Formula & Space group & Case & Functional & Result & experimental value \\
\hline
orthorhombic Ni$_{2}$Si & - & - & r²SCAN & E above hull 0.0 meV atom⁻¹; cohesive energy per atom 5.19 eV atom⁻¹; density of states at the Fermi level 0.47 per eV per atom; band value of the electronic specific heat coefficient 3.33 mJ/(mol K²); theoretical density 7.56 g cm⁻³ & density = 7.405 g/cm³ (X-ray) \\
strontium aluminum tungsten oxide Sr$_{3}$Al$_{2}$WO$_{9}$ & P$\bar{3}$m1, trigonal & - & r²SCAN & phonon contribution to the entropy (T = 50 K) 15 J/(mol K); phonon contribution to the entropy (T = 100 K) 66 J/(mol K); phonon contribution to the entropy (T = 200 K) 183 J/(mol K); phonon contribution to the entropy (T = 298 K) 285 J/(mol K); phonon contribution to the entropy (T = 600 K) 508 J/(mol K); phonon contribution to the entropy (T = 1000 K) 690 J/(mol K) & - \\
SrCaPdAl intermetallic & R3m, rhombohedral & - & r2SCAN+rVV10 & E above hull 88 meV atom⁻¹; cohesive energy per atom 3.55 eV atom⁻¹; density of states at the Fermi level 0.72 per eV per atom; band value of the electronic specific heat coefficient 6.76 mJ/(mol K²); theoretical density 3.43 g cm⁻³ & - \\
calcium lanthanum selenide Ca$_{3}$LaSe$_{4}$ & Cmmm, orthorhombic & - & r2SCAN+rVV10 & E above hull 43 meV atom⁻¹; cohesive energy per atom 4.99 eV atom⁻¹; density of states at the Fermi level 0.26 per eV per atom; band value of the electronic specific heat coefficient 4.88 mJ/(mol K²); theoretical density 4.53 g cm⁻³ & - \\
MgAl$_{2}$Te$_{2}$Se$_{2}$ & P1, triclinic & - & r2SCAN+rVV10 & heat capacity C$_{v}$ at 50 K 58.1 J/(mol K); heat capacity C$_{v}$ at 100 K 102.9 J/(mol K); heat capacity C$_{v}$ at 200 K 145.6 J/(mol K); heat capacity C$_{v}$ at 298 K 159.6 J/(mol K); heat capacity C$_{v}$ at 600 K 170.8 J/(mol K); heat capacity C$_{v}$ at 1000 K 172.9 J/(mol K) & - \\
calcium magnesium nickel oxide CaMg$_{14}$NiO$_{16}$ & Pmmm, orthorhombic & - & r2SCAN+U & phonon contribution to the entropy (T = 50 K) 6 J/(mol K); phonon contribution to the entropy (T = 100 K) 51 J/(mol K); phonon contribution to the entropy (T = 200 K) 256 J/(mol K); phonon contribution to the entropy (T = 298 K) 467 J/(mol K); phonon contribution to the entropy (T = 600 K) 944 J/(mol K); phonon contribution to the entropy (T = 1000 K) 1331 J/(mol K) & - \\
double perovskite Sr$_{2}$YBiO$_{6}$ & - & - & r²SCAN & heat capacity C$_{v}$ at 50 K 43 J/(mol K); heat capacity C$_{v}$ at 100 K 105 J/(mol K); heat capacity C$_{v}$ at 200 K 176 J/(mol K); heat capacity C$_{v}$ at 298 K 208 J/(mol K); heat capacity C$_{v}$ at 600 K 237 J/(mol K); heat capacity C$_{v}$ at 1000 K 245 J/(mol K) & - \\
Cr2Ni5Ru & Immm & - & r²SCAN & E above hull 52 meV atom⁻¹; cohesive energy per atom 4.52 eV atom⁻¹; density of states at the Fermi level 0.96 per eV per atom; band value of the electronic specific heat coefficient 18.16 mJ/(mol K²); theoretical density 8.90 g cm⁻³ & - \\
KAu(IO$_{3}$)$_{4}$ & C2, monoclinic & - & r²SCAN & phonon contribution to the entropy (T = 50 K) 65 J/(mol K); phonon contribution to the entropy (T = 100 K) 166 J/(mol K); phonon contribution to the entropy (T = 200 K) 333 J/(mol K); phonon contribution to the entropy (T = 298 K) 463 J/(mol K); phonon contribution to the entropy (T = 600 K) 733 J/(mol K); phonon contribution to the entropy (T = 1000 K) 950 J/(mol K) & - \\
Ca$_{2}$GeB$_{2}$O$_{7}$ & P$\bar{4}$2$_{1}$m, tetragonal & - & r²SCAN & phonon contribution to the entropy (T = 50 K) 5 J/(mol K); phonon contribution to the entropy (T = 100 K) 30 J/(mol K); phonon contribution to the entropy (T = 200 K) 102 J/(mol K); phonon contribution to the entropy (T = 298 K) 168 J/(mol K); phonon contribution to the entropy (T = 600 K) 329 J/(mol K); phonon contribution to the entropy (T = 1000 K) 468 J/(mol K) & - \\
zinc blende GaAs & F$\bar{4}$3m, cubic & - & r²SCAN & 300 K volume 22.90 Å3/atom; ρ(300 K) 5.24 g cm⁻³; static bulk modulus 72 GPa; bulk modulus B at 0 K 71 GPa; bulk modulus B at 300 K 70 GPa; C$_{p}$(300 K) 46.6 J/(mol K) & volume = 22.59 Å³/atom (diffraction), density = 5.32 g/cm³ (zincblende, 300 K), bulk modulus = 74.8 GPa (zincblende), heat capacity = 50 J/(mol K) (cubic) \\
MgRuIr$_{6}$ intermetallic & P4/mmm, tetragonal & - & r²SCAN & E above hull 27 meV atom⁻¹; cohesive energy per atom 6.48 eV atom⁻¹; density of states at the Fermi level 0.68 per eV per atom; band value of the electronic specific heat coefficient 12.88 mJ/(mol K²); theoretical density 18.65 g cm⁻³; formation energy E$_{f}$ calculated with spin–orbit coupling (SOC) -0.138 eV atom⁻¹ & - \\
Hf4CoP & P4/mcc & - & r²SCAN & E above hull 101 meV atom⁻¹; cohesive energy per atom 6.20 eV atom⁻¹; density of states at the Fermi level 0.86 per eV per atom; band value of the electronic specific heat coefficient 12.24 mJ/(mol K²); theoretical density 12.49 g cm⁻³; formation energy E$_{f}$ calculated with spin–orbit coupling (SOC) -0.615 eV atom⁻¹ & - \\
Zr2RuZn & P4/mmm & - & PBEsol+DMFT & electronic specific heat coefficient C$_{el}$/T 4.444 mJ/(mol K²) & - \\
scandium aluminum nitride Sc$_{4}$AlN$_{3}$ & P6$_{3}$/mmc, hexagonal & - & r²SCAN & E above hull 38 meV atom⁻¹; cohesive energy per atom 5.99 eV atom⁻¹; density of states at the Fermi level 0.25 per eV per atom; band value of the electronic specific heat coefficient 4.80 mJ/(mol K²); theoretical density 3.76 g cm⁻³ & - \\
Zr$_{5}$Fe$_{4}$Co intermetallic & P4/mmm, tetragonal & - & PBEsol+DMFT & electronic specific heat coefficient C$_{el}$/T 35.21 mJ/(mol K²) & - \\
Ba$_{4}$Nb$_{2}$TeO$_{12}$ & R3m, rhombohedral & - & r²SCAN & phonon contribution to the entropy (T = 50 K) 38 J/(mol K); phonon contribution to the entropy (T = 100 K) 131 J/(mol K); phonon contribution to the entropy (T = 200 K) 306 J/(mol K); phonon contribution to the entropy (T = 298 K) 446 J/(mol K); phonon contribution to the entropy (T = 600 K) 737 J/(mol K); phonon contribution to the entropy (T = 1000 K) 971 J/(mol K) & - \\
ruthenium boride RuB & - & (11$\bar{2}$0)-oriented slab, thickness ≈ 7 Å & PBEsol+DMFT & electronic specific heat coefficient C$_{el}$/T 3.044 mJ/(mol K²) & - \\
Sc$_{5}$Ni$_{4}$Cu intermetallic & P4/mmm, tetragonal & - & r²SCAN & E above hull 1 meV atom⁻¹; cohesive energy per atom 4.69 eV atom⁻¹; density of states at the Fermi level 0.69 per eV per atom; band value of the electronic specific heat coefficient 16.4 mJ/(mol K²); theoretical density 5.48 g cm⁻³ & - \\
erbium nickel phosphide ErNiP & P6$_{3}$/mmc, hexagonal & - & r²SCAN & E above hull 0.0 meV atom⁻¹; density of states at the Fermi level 0.42 per eV per atom; band value of the electronic specific heat coefficient 2.97 mJ/(mol K²); theoretical density 8.72 g cm⁻³ & - \\
Sr4AgGa3 & Pmm2 & - & r²SCAN & E above hull 49 meV atom⁻¹; cohesive energy per atom 2.72 eV atom⁻¹; density of states at the Fermi level 0.85 per eV per atom; band value of the electronic specific heat coefficient 15.92 mJ/(mol K²); theoretical density 4.42 g cm⁻³ & - \\
Ca$_{2}$Rh$_{2}$Ag intermetallic & C2/m, monoclinic & - & PBEsol+DMFT & electronic specific heat coefficient C$_{el}$/T 15.365 mJ/(mol K²) & - \\
Mn$_{2}$CrGeS$_{6}$ & R3, rhombohedral & - & r²SCAN & heat capacity C$_{v}$ at 50 K 43 J/(mol K); heat capacity C$_{v}$ at 100 K 127 J/(mol K); heat capacity C$_{v}$ at 200 K 204 J/(mol K); heat capacity C$_{v}$ at 298 K 227 J/(mol K); heat capacity C$_{v}$ at 600 K 244 J/(mol K); heat capacity C$_{v}$ at 1000 K 247 J/(mol K) & - \\
YSc$_{2}$Ag$_{3}$ intermetallic & P4/mmm, tetragonal & - & r²SCAN & E above hull 8 meV atom⁻¹; cohesive energy per atom 3.74 eV atom⁻¹; density of states at the Fermi level 0.67 per eV per atom; band value of the electronic specific heat coefficient 9.42 mJ/(mol K²); theoretical density 6.58 g cm⁻³ & - \\
scandium zirconium bismuth antimonide Sc$_{2}$Zr$_{2}$BiSb & I4mm, tetragonal & - & r²SCAN & E above hull 11 meV atom⁻¹; cohesive energy per atom 4.75 eV atom⁻¹; density of states at the Fermi level 1.06 per eV per atom; band value of the electronic specific heat coefficient 14.94 mJ/(mol K²); theoretical density 7.05 g cm⁻³; formation energy E$_{f}$ calculated with spin–orbit coupling (SOC) -0.687 eV atom⁻¹ & - \\
YAl3Ge3 & R-3 & - & r²SCAN & E above hull 0.0 meV atom⁻¹; cohesive energy per atom 4.14 eV atom⁻¹; density of states at the Fermi level 0.11 per eV per atom; band value of the electronic specific heat coefficient 1.82 mJ/(mol K²); theoretical density 4.20 g cm⁻³ & - \\
BaAuZn3 & I4mm & - & r²SCAN & E above hull 54 meV atom⁻¹; cohesive energy per atom 2.35 eV atom⁻¹; density of states at the Fermi level 0.50 per eV per atom; band value of the electronic specific heat coefficient 5.95 mJ/(mol K²); theoretical density 7.94 g cm⁻³; formation energy E$_{f}$ calculated with spin–orbit coupling (SOC) -0.382 eV atom⁻¹ & - \\
V$_{3}$Rh$_{3}$Co$_{2}$ intermetallic & Immm, orthorhombic & - & PBEsol+DMFT & electronic specific heat coefficient C$_{el}$/T 38.064 mJ/(mol K²) & - \\
Ti8CN4 & R-3m & - & r²SCAN & E above hull 31 meV atom⁻¹; cohesive energy per atom 6.40 eV atom⁻¹; density of states at the Fermi level 0.53 per eV per atom; band value of the electronic specific heat coefficient 16.1 mJ/(mol K²); theoretical density 4.94 g cm⁻³ & - \\
GaAl3N4 & I-42m & - & PET-OMAD-S (machine-learned potential) & lowest q = 0 optical phonon frequency ν$_{opt}$ (minus sign if imaginary) 249.6 1/cm; mean coefficient of linear thermal expansion at T = 300 K 3.227 ppm/K; mode-averaged Grüneisen parameter at T = 300 K 0.744; molar heat capacity at constant pressure and 300 K 128.72 J/(mol K); entropy at 298.15 K 97.92 J/(mol K) & - \\
Hf$_{2}$VMo$_{2}$ intermetallic & R$\bar{3}$m, rhombohedral & - & PBEsol+DMFT & electronic specific heat coefficient C$_{el}$/T 16.370 mJ/(mol K²) & - \\
HfRh$_{2}$Zn intermetallic & Fm$\bar{3}$m, cubic & - & PBEsol+DMFT & electronic specific heat coefficient C$_{el}$/T 2.076 mJ/(mol K²) & - \\